trigonal Bi2CdO6 (P321) | r2SCAN | formation energy -0.99 eV per atom
Au2Se (P4/nmm) | HSE06 | calculated layer band gap 1.22 eV
orthorhombic Sc3CoGa2 (Pnma) | r2SCAN | formation energy -0.51 eV per atom
tetragonal Ca2VO4 (I-42d) | r2SCAN+U | isochoric specific heat at 298 K 0.699 J/(g K)
orthorhombic Cs2SnO3 (Cmcm) | r2SCAN | shear modulus 19 GPa | Young's modulus 49 GPa
KTlCl4 (I41/a) | HSE06 | calculated band gap 3.65 eV
triclinic C3H4N4 (P-1) | r2SCAN+rVV10 | mean Bader charge (C) 0.92 e | mean Bader charge (H) 0.30 e | mean Bader charge (N) -0.99 e
orthorhombic Nb2N3 (Pnma) | r2SCAN+DMFT at 600 K with a fixed double counting | magnetic ions' share of the states at the poorer edge of the gap by DMFT, taken as 0 if there is no gap or a wide band sets it 0.00 %
zincblende ZnSe, [001] axis strained by +3%, remaining dimensions unchanged | r2SCAN+D3(BJ)-ATM | lowest optical phonon at the zone centre (negative if imaginary) 197.4 cm⁻¹ | mean electronic relative permittivity 6.439 | long-wavelength refractive index (mean over directions) 2.537 [measured: unstrained ZnSe (F-43m): electronic permittivity 5.9, refractive index 2.4 (mean value)]
wolframite InTaO4, under uniaxial strain of -0.5% in the [010] direction | PBEsol (remark: without LO-TO splitting) | highest zone-center phonon frequency 803 cm⁻¹ [measured: unstrained InTaO4 (P2/c): highest zone-centre phonon 829 cm⁻¹ (powder, Raman scattering)]
triclinic C8H14O4 (P1), 1 GPa | PBEsol+D3 (remark: doubtful) | hole mass (harmonic mean over directions) 3.583 m_e
trigonal Ga4TeSeS2 (P3m1), superlattice with 2/2 periodicity | optPBE-vdW (remark: doubtful: it includes the strain energy of another functional's geometry) | formation energy -0.55 eV per atom